Ti2NiB3 in Pmmm, (109) surface, no spin by r2SCAN meta-GGA → WF 4.47 eV
Föppl-structure dilithium peroxide, uniaxially strained by -1.5% along [1-100] by HSE06 hybrid DFT → computed minimum vertical band gap 4.609 eV, reciprocal of the direction-averaged inverse hole effective mass 2.687 m0, median energy of optical transitions 12.92 eV, E_strained − E_unstrained 0.969 meV atom⁻¹, uniaxial stress (+ tensile, − compressive) -2.349 GPa [experimental value: unstrained LiO (P63/mmc): optical gap 3.0 eV (powder, 295 K, UV/Vis diffuse reflectance)]
Hf2Co3Ru in R-3m by r2SCAN meta-GGA → mean Hf Bader volume 13.7 Å^3, mean Ru Bader volume 18.6 Å^3, mean Co Bader volume 13.4 Å^3
zinc-blende GaAs in F-43m by r2SCAN meta-GGA → peak electromechanical coupling k² of the shear thickness mode 0.8 %, thin-film piezo coefficient e31f (max.) 0.24 C/m2, largest energy harvesting figure of merit e31,f²/ε 0.5 GPa